Simulation summary

formula, space group, case, functional, result, measured
LiF, Fm-3m, +1% uniaxial strain along [001], PET-OMAD-S (machine-learned potential), "strain energy per atom 0.262 meV atom⁻¹; σ (uniaxial, tension positive) 1.044 GPa", -
InGaAlAs3, Imm2, "(010) surface, 4.2 Å film", DFT-PBE, conduction band minimum below the vacuum level 3.87 eV, -
CuSiNS, "Pca2_1, orthorhombic", -, DFT-PBE, formation enthalpy -0.59 eV atom⁻¹, -
BiSeI (bismuth selenide iodide), "Pnma, orthorhombic", -, optB86b-vdW, volumetric mass density 7.01 g/cm³; E_hull (compound itself excluded from the hull) -12 meV atom⁻¹, "density = 7.16 g/cm³ (298 K, X-ray)"
Li2NaSb, "Fm-3m, cubic", -, PET-OMAD-S (machine-learned potential), cell volume per atom 19.4 Å3/atom, -
CaSiP, Pnma, -, LAK, calculated VBM–CBM gap 0.00 eV, -
AlNbCO, P3m1, -, DFT-PBEsol, lowest zone-centre optic mode frequency (negative when imaginary) 122.0 cm^-1, -
CoCs3I5, "P-43m, cubic", -, DFT-PBE, cell volume per atom 58.8 Å3/atom, CoCs3I5 (Pnma): volume = 47.30 Å³/atom (diffraction)
PtNb5Hf2, "P4/mmm, tetragonal", -, anisotropic Eliashberg theory in PBEsol, critical temperature within the anisotropic Migdal–Eliashberg formalism 6.6 K, -
OsSb2, Pnnm, -, r2SCAN+rVV10, magnetization M 0.00 μ_B/atom, -
Na5Mg, P-62m, -, PBE+D4, cell volume per atom 33.8 Å3/atom, -
BeZrF6, Fm-3m, -, DFT-HSE06, calculated VBM–CBM gap 8.74 eV, -